DFT results

With r2SCAN, we obtain for triclinic ZrW3O8 (P1) a density of states within about 0.4 eV of the Fermi level of 0.348 states/eV per atom.
Calculations on silicon replacing antimony in orthorhombic ordered Ga0.5Al0.5Sb (C222) (on 1 of 16 sublattice sites) with HSE06 (remark: doubtful: it includes the strain energy of another functional's geometry) yield a substitution energy of 0.60 eV.
With r2SCAN, we obtain for a neutral gallium vacancy in orthorhombic ordered Ga0.5Al0.5N (Pmc21) (Ga-rich) a formation energy of 7.52 eV.
With r2SCAN+rVV10, we obtain for hexagonal PdSn6Bi2 (P-62m) a colour CIELAB (L*) of 90, a colour CIELAB (a*) of 1, a colour CIELAB (b*) of 0.00 and a colour CIELAB (C*) of 1.
With HSE06+BSE, we obtain for SiO2 (C2/m) a binding energy of the lowest direct exciton of 0.625 eV and a refractive index at 589 nm with excitons of 1.753. In experiments on SiO2 (quartz, P3121), the refractive index is 1.54 (natural). In experiments on SiO2 (α-quartz, P3121), the exciton binding energy is 0.6 eV (single crystal, approximate, absorption edge minus first exciton peak).
With r2SCAN, we obtain for BaNi2Sb2 (I4/mmm) a density of states within about 0.2 eV of the Fermi level of 0.577 states/eV per atom.
Calculations on monoclinic Mg2Ge2PBi3 (C2) ([001], [010] shear strain component = +2.25%) with PBEsol (remark: without LO-TO splitting) yield a highest zone-center phonon of 345 cm-1.
Calculations on C15 LuFe2 with AM05 yield a magnetic moment of 0.93 μB/atom. As measured, it has a saturation moment per atom of 0.99 μB (C15).
Calculations on orthorhombic Y2Ni2In (Cmmm) with r2SCAN yield a reflectance (450 nm) of 49 %, a reflectance (550 nm) of 52 %, a reflectance (633 nm) of 56 % and a reflectance (650 nm) of 57 %.
With r2SCAN+SOC, we obtain for tetragonal HfPdCu (I4mm) a density of states within about 0.2 eV of the Fermi level of 0.356 states/eV per atom and a mean Fermi velocity of 5.344 10⁵ m/s.
With r2SCAN, we obtain for CaMgAu (Pnma) a rms displacement at 298 K (Au, a) of 0.107 Å, a rms displacement at 298 K (Au, b) of 0.104 Å and a rms displacement at 298 K (Au, c) of 0.110 Å.
With r2SCAN, we obtain for barytocalcite Ba0.5Ca0.5CO3 a shear modulus of 29.8 GPa, a Young's modulus of 77.3 GPa, a Poisson ratio of 0.30, a density of 3.70 g/cm³, a hydrostatic bulk modulus of 60.4 GPa and a universal anisotropy index of 1.3. In experiments on Ba0.5Ca0.5CO3 (P21/m), the density is 3.71 g/cm³ (barytocalcite) and the bulk modulus is 57 GPa (barytocalcite, monoclinic, single crystal, 300 K, high-pressure single-crystal and powder XRD).
Calculations on monoclinic InVO4(110) (C2/m) (O termination above O and In, from the bulk band edges) with r2SCAN yield a surface electron affinity of 3.73 eV.
With r2SCAN+rVV10, we obtain for P42/mnm SnO2(110) grown on F-43m BAs(110) a work of separation of 1.27 J/m², a shortest distance across of 1.39 Å and an interface dipole of 0.941 eV.
Calculations on rhombohedral Ca2RhB (R3m) with r2SCAN+rVV10 yield a bulk modulus of 52 GPa.
Calculations on monoclinic Na3Tl2Br5 (C2/m) with r2SCAN yield an electron effective mass of 0.79 m_e.
With r2SCAN+rVV10, we obtain for P-6m2 WC(10-10) grown on Fd-3m ZnGa2O4(110) (remark: this method failed a lab check: work of separation) a work of separation of 1.42 J/m².
Calculations on trigonal CsCaDyBr6 (P-31c) with r2SCAN+rVV10 yield an electron effective mass of 6.50 m_e.
Calculations on monoclinic Sc2Ti2N3 (C2/m) with PBEsol yield a magnetic moment of 0.00 μB/atom.
Calculations on monoclinic Ca2ScIrO6 (P21/c) with r2SCAN yield a formation energy of -2.64 eV/atom.
Calculations on holes in trigonal AgAlS2 (P3m1) with HSE06 + spin-orbit coupling yield a highest power factor over relaxation time (300 K) of 24 ×10¹⁰ W/(m K² s), a highest power factor over relaxation time (600 K) of 61 ×10¹⁰ W/(m K² s) and a highest power factor over relaxation time (900 K) of 100 ×10¹⁰ W/(m K² s).
With HSE06, we obtain for Na2BrF8 (C2/m) a sizes of the largest moments within atomic spheres (F) of 0.48 μB.
Calculations on trigonal Mo2Cr (P-3m1) with r2SCAN yield a plasma frequency of 5.04 eV, a rms Fermi velocity of 6.66 ×10⁵ m/s, a resistivity times mean free path of 13.3 ×10⁻¹⁶ Ω m², a lowest plasma frequency of 4.92 eV, a highest plasma frequency of 5.28 eV and a resistivity times mean free path along best axis of 11.9 ×10⁻¹⁶ Ω m².
Calculations on monoclinic CuZnAs2O7 (P21/c) with r2SCAN yield an electron effective mass of 9.90 m_e.